Benchmark for Ni3S2 (R32)

Formation energy. Calculations give -0.376 eV/atom with DFT (PBE), -0.455 eV/atom with r²SCAN+D4, -0.469 eV/atom with HSEsol, -0.432 eV/atom with r2SCAN meta-GGA, -0.391 eV/atom with HSE06 hybrid DFT, -0.47 eV/atom with DFT (PBEsol), -0.305 eV/atom with revPBE, -0.318 eV/atom with BLYP, -0.358 eV/atom with PET-OMat-S (machine-learned potential), -0.289 eV/atom with revTPSS, -0.368 eV/atom with PBE0, -0.321 eV/atom with BEEF-vdW, with its ensemble's spread, -0.279 eV/atom with MS2 and -0.563 eV/atom with DFT-LDA. Measurements give -216.31 kJ/mol, or -0.44838 eV/atom (formation enthalpy, 298 K), -216 kJ/mol, or -0.4477 eV/atom (formation enthalpy, 298.15 K, high-temperature oxide-melt solution calorimetry) and -51.6 kcal/mol, or -0.448 eV/atom (formation enthalpy, 298 K).

Band gap. Calculations give 0.00 eV with DFT-LDA, 0.00 eV with rSCAN, 0.00 eV with r2SCAN meta-GGA, 0.00 eV with LAK, 0.00 eV with DFT (PBE), 0.00 eV with HSE06 hybrid DFT, 0.00 eV with revPBE, 0.00 eV with MS2, 0.00 eV with DFT (PBEsol), 0.00 eV with TPSS, 0.00 eV with WC, 0.00 eV with LDA (VWN), 0.00 eV with r²SCAN+rVV10 and 0.00 eV with PBEsol+DMFT. Experiment gives 0 eV (a metal, no gap).

Lattice constant c. Calculations give 7.058 Å with r2SCAN meta-GGA, 7.04 Å with PBE0, 7.035 Å with HSE06 hybrid DFT, 7.038 Å with r²SCAN+D4, 6.931 Å with DFT-LDA, 7.309 Å with BLYP, 7.01 Å with vdW-DF-cx, 7.366 Å with vdW-DF2, 7.02 Å with r²SCAN+D3, 6.99 Å with AM05, 7.102 Å with r²SCAN-L, 7.005 Å with DFT (PBEsol), 7.132 Å with DFT (PBE) and 7.223 Å with LAK. Measurements give 7.139 Å.

Lattice constant a. Calculations give 5.671 Å with revTPSS, 5.676 Å with r2SCAN meta-GGA, 5.771 Å with BEEF-vdW, 5.657 Å with r²SCAN+rVV10, 5.648 Å with r²SCAN+D3, 5.671 Å with PBE0, 5.674 Å with HSE06 hybrid DFT, 5.637 Å with DFT (PBEsol), 5.581 Å with DFT-LDA, 5.667 Å with vdW-DF-cx, 5.703 Å with rev-vdW-DF2, 5.744 Å with optB88-vdW, 5.725 Å with DFT (PBE) and 5.788 Å with LAK. In the lab it is 5.738 Å (X-ray powder diffraction) and 5.746 Å (heazelwoodite, rhombohedral).

Density. Calculations give 6.209 g/cm³ with DFT (PBEsol), 5.911 g/cm³ with DFT (PBE) and 6.07 g/cm³ with r2SCAN meta-GGA. Experiment gives 5.87 g/cm³, 5.867 g/cm³ (heazlewoodite, rhombohedral, 298 K), 5.82 g/cm³ (heazlewoodite, directly measured, natural mineral) and 5.91 g/cm³ (hazelwoodite, from unit cell).

Highest zone-center phonon (calculated without LO-TO splitting). Calculations give 361.6 cm⁻¹ with PET-OMAD-S (machine-learned potential), 357 cm⁻¹ with r2SCAN meta-GGA, 342 cm⁻¹ with DFT (PBE), 368.1 cm⁻¹ with DFT (PBEsol), 364.6 cm⁻¹ with HISS, 351.3 cm⁻¹ with HSE06 hybrid DFT and 274.8 cm⁻¹ with MACE-MPA-0 (machine-learned potential). In the lab it is 351 cm⁻¹ (Raman).

Heat capacity at 300 K. Calculations give 111.6 J/(K mol Ni3S2) with PET-OMAD-S (machine-learned potential) and 113 J/(K mol Ni3S2) with DFT (PBEsol). Experiment gives 118.24 J/(mol K) (heat capacity, heazlewoodite, 298 K) and 28.12 cal/(mol K) (heat capacity, 293 K).